hybrid DFT (HSE06) gives Fr2LiF3 (C2/m) a calculated least direct gap of 7.13 eV, a calculated band gap with spin-orbit coupling of 6.80 eV and a calculated least direct gap with spin-orbit coupling of 6.84 eV.

HSE06 with spin–orbit coupling gives Al0.1875Ga0.8125Sb/In0.0625Ga0.9375Sb on InAs(001) an electron barrier from the first layer into the second of -0.189 eV, a hole barrier from the first layer into the second of -0.105 eV, a calculated first layer's gap of 0.810 eV and a calculated second layer's gap of 0.516 eV.

r2SCAN+rVV10 predicts that triclinic C7H20ClO2PSi2 (P-1) has an elastic constant (C45) of 0.1 GPa, an elastic constant (C46) of -0.3 GPa and an elastic constant (C56) of -1.3 GPa.

r2SCAN+rVV10 predicts that trigonal Br6CsNaPu (P-31c) has an electron mass (in the ab plane) of 24 m_e.

hybrid DFT (HSE06) predicts that a disordered solid solution of CdTeSe (Se fraction 0.371) (F-43m) has a calculated band gap of 1.44 eV.

r2SCAN+rVV10 predicts that P63/mmc molybdenum ditelluride (0001) on a Fd-3m carbon(100) substrate has a shortest distance across of 2.33 Å.

DFT (r2SCAN) predicts that a substitutional N impurity at the O site (NO) (6-fold site) in tetragonal ClLaNb2O7Rb2 (P4/mmm) (7.14% N substitution) (remark: doubtful: differences from other cells or methods may come from unequal k-meshes, smearings or other settings) has a largest spin moment on one atom of 0.798 μB.

DFT (r2SCAN) gives monoclinic Ca3Pt2Si4 (C2/m) a mean Bader charge (Ca) of 1.44 e, a mean Bader charge (Pt) of -2.15 e and a mean Bader charge (Si) of -0.01 e.

hybrid DFT (HSE06) gives a substitutional Y impurity at the Hf site (YHf) in tetragonal HfO4Si (I41/amd) a transition level above valence band (0/-1) of 0.31 eV and a transition level below conduction band (0/-1) of 6.93 eV.

r2SCAN+rVV10 with HSE06 band edges gives interstitial H in 3R-WS2 (R3m) an emission width at 300 K (hole capture at charge 0) of 0.19 eV.

DFT (r2SCAN) predicts that cubic CCr3Ta3 (Fd-3m) has a field gradient Vzz (Ta) of -17.5 ×10²¹ V/m², a field gradient's asymmetry (Ta) of 0.66, a quadrupole coupling size (Ta) of 1338 MHz, a highest NQR line (Ta) of 274 MHz, a field gradient Vzz (C) of -0.10 ×10²¹ V/m² and a field gradient's asymmetry (C) of 0.00.

r2SCAN+rVV10 predicts that rhombohedral NdSe2Tl (R-3m) has a rms displacement along one axis at 298 K (Tl) of 0.150 Å, a rms displacement along one axis at 298 K (Nd) of 0.097 Å and a rms displacement along one axis at 298 K (Se) of 0.102 Å.

DFT (r2SCAN) gives rhombohedral ClCu2S (R3m) a width of the clear window above the lowest plasmon of 0.30 eV, a width of the hyperbolic range of photon energy of 0.20 eV, a chroma C* of 36, a lightness L* of 38, a redness a* of 31 and a yellowness b* of 17.

r2SCAN+rVV10 predicts that Ruddlesden-Popper Ba3S7Zr2 (I4/mmm) has a bulk modulus of 67 GPa.

DFT (r2SCAN) gives orthorhombic Co2LaZn5 (Immm) a states at the Fermi level per eV per atom of its element (La 5d) of 0.60, a states at the Fermi level per eV per atom of its element (La 4f) of 0.10, a states at the Fermi level per eV per atom of its element (Co 3d) of 0.69 and a states at the Fermi level per eV per atom of its element (Zn 3d) of 0.009.

DFT (r2SCAN) predicts that monoclinic AlInZr4 (C2/m) has a shear modulus of 53.9 GPa, a Young's modulus of 137 GPa, a Poisson ratio of 0.27, a density of 6.48 g/cm³, a hydrostatic bulk modulus of 101 GPa and a universal anisotropy index of 0.87.

DFT (r2SCAN) predicts that tetragonal Al2AsCo2GaMn2Sr (P4mm) has an energy of formation of -0.43 eV per atom.

HSE06 with spin–orbit coupling gives holes in Sr2PtHfO6 (C2/m) a highest power factor over relaxation time (300 K) of 19 ×10¹⁰ W/(m K² s), a highest power factor over relaxation time (600 K) of 31 ×10¹⁰ W/(m K² s) and a highest power factor over relaxation time (900 K) of 35 ×10¹⁰ W/(m K² s).

r2SCAN+U+rVV10 predicts that trigonal Cl6MnSbTl (P312) has a mean Bader charge (Tl) of 0.79 e, a mean Bader charge (Mn) of 1.46 e, a mean Bader charge (Sb) of 1.71 e and a mean Bader charge (Cl) of -0.66 e.

r2SCAN and r2SCAN+rVV10 predicts that monoclinic GeSe3Sr (C2/m) has an electronic permittivity of 6.37, an ionic permittivity of 5.80, a refractive index of 2.52, a birefringence of 0.303, a reflectance below the gap of 0.187 and an electronic polarisability of 21.1 Å³ per formula unit.

HSE06 with spin–orbit coupling predicts that negative charge carriers (e⁻) in monoclinic Li2Se3Sn (Cc) has a Seebeck coefficient at 300 K (doping 1e+18 per cm³) of -362 μV/K, a Seebeck coefficient at 300 K (doping 1e+19 per cm³) of -178 μV/K, a Seebeck coefficient at 300 K (doping 1e+20 per cm³) of -62 μV/K and a Seebeck coefficient at 300 K (doping 1e+21 per cm³) of -43 μV/K.

DFT (r2SCAN) gives hexagonal AcSi3 (P63/mmc) a spread of the superconducting gap over the Fermi surface in r2SCAN of 46 %, a coherence length without defects in r2SCAN of 225 nm, a London penetration depth without defects of 42 nm, a product of λ and the phonons' mean square energy in r2SCAN of 341 meV² and a logarithmic mean energy of the phonons that couple in r2SCAN of 18.3 meV.

DFT (r2SCAN) gives the (210) surface of ScC (Pnma) an adsorption energy of H by r2SCAN of -1.577 eV, an adsorption energy of CO by r2SCAN of -2.79 eV and an adsorption energy of H less that of CO by r2SCAN of 1.22 eV.

hybrid DFT (HSE06) predicts that a substitutional F impurity at the Se site (FSe) in rhombohedral CdMgSeTe (R3m) has a transition level above valence band (+1/-1) of 1.25 eV and a transition level below conduction band (+1/-1) of 0.58 eV.

rVV10 gives monoclinic BiBrS (P21/m) a volume of 30.7 Å³ per atom. Experiment gives BiBrS (Pnma) a volume of 26.00 Å³/atom (diffraction).

DFT (PBEsol) gives orthorhombic BaCoNPdSr (Imma) an energy of formation of -0.48 eV per atom.

r2SCAN+rVV10 gives C5H6ClN3O (Pnma) a hole mass (along a) of 2.5 m_e and a hole mass (along c) of 19 m_e.

mBJ gives wolframite InTaO4 (P2/c) (+2% biaxial strain in the (010) plane, other dimensions held) a calculated smallest direct gap of 5.101 eV.

DFT (r2SCAN) gives tetragonal AsCoLi (P4/nmm) an absorption of a small sphere in water (400 to 700 nm) of 18 μm²/μm³ and an absorption of a small sphere in water (700 to 1350 nm) of 8.4 μm²/μm³.

r2SCAN on a learned potential's paths gives S_i diffusion in shandite-type Rh3S2Sn2 (path: the easiest) a migration barrier of 0.70 eV.

hybrid DFT (HSE06) gives orthorhombic Se3TlYZn (Cmcm) a calculated band gap of 2.72 eV.

r2SCAN+rVV10 gives Ta2O5/ZrO2-doped HfO2 glass (9.3 mol% Ta2O5 and 7.7 mol% ZrO2) (remark: a learned potential made the glass) a density of 9.02 g/cm³.